MgAl2O4 spinel (Fd-3m): theory against experiment

Formation energy
- experiment: -2300.3 kJ/mol, or -3.4059 eV/atom (formation enthalpy, spinel, 298 K, assessed for consistency with phase equilibria)
- experiment: -2299.1 kJ/mol, or -3.4041 eV/atom (formation enthalpy, spinel, 298.15 K, about 15% inversion)
- experiment: -549.5 kcal/mol, or -3.404 eV/atom (formation enthalpy, spinel, 298.15 K, activity-corrected Al-Mg melt equilibrium)
- experiment: -552.6 kcal/mol, or -3.423 eV/atom (formation enthalpy, spinel, 298.15 K, equilibrium)
- calculated, PW91: -3.103 eV/atom
- calculated, r²SCAN+D4: -3.308 eV/atom
- calculated, DFT-HSE06: -3.105 eV/atom
- calculated, HSEsol: -3.198 eV/atom
- calculated, DFT (LDA): -3.35 eV/atom
- calculated, DFT-r2SCAN: -3.254 eV/atom
- calculated, MACE-MPA-0 (a learned potential that was trained on PBE), at its own relaxed structure and not DFT's: -2.926 eV/atom
- calculated, PBE0: -3.121 eV/atom
- calculated, revTPSS: -3.041 eV/atom
- calculated, DFT-PBE: -2.952 eV/atom
- calculated, DFT-PBEsol: -3.055 eV/atom
- calculated, SevenNet-0 (machine-learned potential): -3.015 eV/atom
- calculated, r²SCAN0: -3.325 eV/atom
- calculated, PET-MAD (a learned potential that was trained on r²SCAN), at its own relaxed structure and not DFT's: -3.26 eV/atom

Static dielectric constant
- experiment: 8.6 (spinel, ceramic, plasma-sprayed free-standing coating, at 10 kHz)
- experiment: 8.4 (spinel, single crystal, 298 K, at 1 MHz)
- calculated, r²SCAN+D4: 7.83
- calculated, DFT-HSE06: 8
- calculated, r²SCAN0: 7.6
- calculated, DFT-PBEsol: 8.162
- calculated, revPBE: 8.88
- calculated, PBE0: 7.98
- calculated, RPBE: 8.95
- calculated, DFT-r2SCAN: 7.9
- calculated, DFT (LDA): 8.03
- calculated, DFT-PBE: 8.507
- calculated, B3LYP: 8.24
- calculated, HSEsol: 7.77
- calculated, r²SCAN+D3: 7.79
- calculated, r²SCAN+rVV10: 7.84

Volume
- experiment: 9.87 Å³/atom (diffraction)
- experiment: 9.45 Å³/atom (diffraction)
- experiment: 9.42 Å³/atom (diffraction)
- calculated, DFT-PBE: 9.73 Å³/atom
- calculated, revPBE+D3: 9.51 Å³/atom
- calculated, DFT-HSE06: 9.41 Å³/atom
- calculated, the RPA on the volume (on r²SCAN's orbitals): 9.51 Å³/atom
- calculated, MACE-MPA-0+D3(BJ) (machine-learned potential): 9.504 Å³/atom
- calculated, DFT (LDA): 9.276 Å³/atom
- calculated, revPBE: 9.92 Å³/atom
- calculated, DFT-PBEsol: 9.51 Å³/atom
- calculated, PET-OMAD-S (machine-learned potential): 9.53 Å³/atom
- calculated, PET-MAD (a learned potential that was trained on r²SCAN), at its own relaxed structure and not DFT's: 9.41 Å³/atom
- calculated, PBE0: 9.41 Å³/atom
- calculated, DFT-r2SCAN: 9.43 Å³/atom
- calculated, LAK: 9.49 Å³/atom
- calculated, OFR2: 9.458 Å³/atom

Poisson's ratio
- experiment: 0.26 (spinel, polycrystal)
- calculated, HSE06+D3: 0.282
- calculated, PBE0: 0.275
- calculated, SCAN: 0.276
- calculated, BEEF-vdW: 0.267
- calculated, DFT-HSE06: 0.275
- calculated, RPBE: 0.268
- calculated, DFT-PBE: 0.272
- calculated, DFT-PBEsol: 0.28
- calculated, MS2: 0.277
- calculated, DFT-r2SCAN: 0.274
- calculated, HSEsol: 0.28
- calculated, revPBE: 0.269
- calculated, DFT (LDA): 0.282
- calculated, SevenNet-l3i5 (machine-learned potential): 0.279

Debye temperature
- experiment: 864 K (spinel, single crystal, 298 K, from elastic constants, natural, quenched, cation-disordered)
- calculated, BEEF-vdW: 816 K
- calculated, DFT-PBEsol: 823.5 K
- calculated, DFT-r2SCAN: 848 K
- calculated, DFT-PBE: 809 K
- calculated, B3LYP: 864 K
- calculated, DFT (LDA): 829 K
- calculated, BLYP: 820 K
- calculated, PBE0: 857 K
- calculated, r²SCANh: 866 K
- calculated, r²SCAN+rVV10: 843 K
- calculated, SG4: 822.7 K
- calculated, PET-OMat-S (machine-learned potential): 841.6 K
- calculated, vdW-DF2: 823 K
- calculated, DFT-HSE06: 858 K

Heat capacity at 300 K
- experiment: 113 J/(mol K) (heat capacity, spinel)
- experiment: 27.71 cal/(mol K) (heat capacity, spinel, 300 K)
- experiment: 116 J/(mol K) (heat capacity, spinel, 288 to 320 K, mean over range)
- calculated, DFT-r2SCAN: 116.2 J/(K mol MgAl2O4)
- calculated, r²SCAN, quasi-harmonic to first order, at constant pressure, with the electrons' part, if any: 116.2 J/(K mol MgAl2O4)
- calculated, a learned potential, quasi-harmonic to first order, at constant pressure, without any electrons' part, on a structure that the potential relaxed and DFT didn't: 114.8 J/(K mol MgAl2O4)

Shear modulus
- experiment: 108.3 GPa (spinel, 298 K)
- experiment: 112 GPa (ceramic, 298 K, extrapolated to zero porosity)
- experiment: 107 GPa (cubic, 293 K, polycrystal average from single-crystal data)
- calculated, PBE0: 107 GPa
- calculated, DFT (LDA): 104 GPa
- calculated, MS2: 105 GPa
- calculated, r²SCAN+D3: 107 GPa
- calculated, SevenNet-0 (machine-learned potential): 87.67 GPa
- calculated, BEEF-vdW: 99.1 GPa
- calculated, r²SCAN0: 113 GPa
- calculated, DFT-HSE06: 107 GPa
- calculated, HSE06+D3: 108 GPa
- calculated, DFT-PBE: 97 GPa
- calculated, DFT-PBEsol: 98.1 GPa
- calculated, B3LYP: 108 GPa
- calculated, PBE+D3: 98.4 GPa
- calculated, r²SCANh: 109 GPa

Transverse speed of sound
- experiment: 5.62 km/s (Voigt-Reuss-Hill average of measured elastic constants)
- experiment: 5.66 km/s (spinel)
- experiment: 5.471 km/s (spinel, single crystal, 298 K, Hill average from single-crystal elastic constants, ultrasonic pulse)
- experiment: 5.522 km/s (spinel, single crystal, 298 K, natural spinel disordered by heat treatment, isotropic average from single-crystal elastic constants, resonant ultrasound)
- calculated, RPBE: 5.28 km/s
- calculated, rVV10: 5.32 km/s
- calculated, DFT-r2SCAN: 5.47 km/s
- calculated, DFT (LDA): 5.32 km/s
- calculated, r²SCAN, from the elastic constants: 5.47 km/s
- calculated, SevenNet-l3i5 (machine-learned potential): 5.226 km/s
- calculated, DFT-PBEsol: 5.263 km/s
- calculated, revPBE+D3: 5.23 km/s
- calculated, r²SCAN+rVV10: 5.45 km/s
- calculated, revPBE: 5.28 km/s
- calculated, SCAN: 5.48 km/s
- calculated, DFT-HSE06: 5.467 km/s
- calculated, DFT-PBE: 5.3 km/s
- calculated, PET-OMat-S (machine-learned potential): 5.431 km/s

Density
- experiment: 3.583 g/cm³ (spinel, at STP)
- calculated, r²SCAN0: 3.65 g/cm³
- calculated, r²SCANh: 3.61 g/cm³
- calculated, DFT-PBE: 3.471 g/cm³
- calculated, DFT-PBEsol: 3.549 g/cm³
- calculated, DFT-r2SCAN: 3.58 g/cm³
- calculated, derived from the RPA on the volume (on r²SCAN's orbitals): 3.549 g/cm³
- calculated, DFT (LDA): 3.659 g/cm³
- calculated, PBE0: 3.59 g/cm³
- calculated, r²SCAN+U+rVV10: 3.59 g/cm³
- calculated, DFT-HSE06: 3.59 g/cm³
- calculated, SCAN: 3.61 g/cm³
- calculated, r²SCAN+rVV10: 3.59 g/cm³
- calculated, r²SCAN+U: 3.58 g/cm³

Longitudinal speed of sound
- experiment: 9730 m/s, or 9.73 km/s (spinel, polycrystal)
- calculated, rigid-ion Morse (force field): 9.395 km/s
- calculated, DFT-PBEsol: 9.523 km/s
- calculated, DFT (LDA): 9.65 km/s
- calculated, BEEF-vdW: 9.51 km/s
- calculated, AM05: 9.5 km/s
- calculated, revPBE+D3: 9.46 km/s
- calculated, SCAN: 9.87 km/s
- calculated, BLYP: 9.5 km/s
- calculated, RPBE: 9.37 km/s
- calculated, DFT-r2SCAN: 9.79 km/s
- calculated, DFT-PBE: 9.46 km/s
- calculated, MS2: 9.74 km/s
- calculated, r²SCAN+D4: 9.81 km/s
- calculated, DFT-HSE06: 9.83 km/s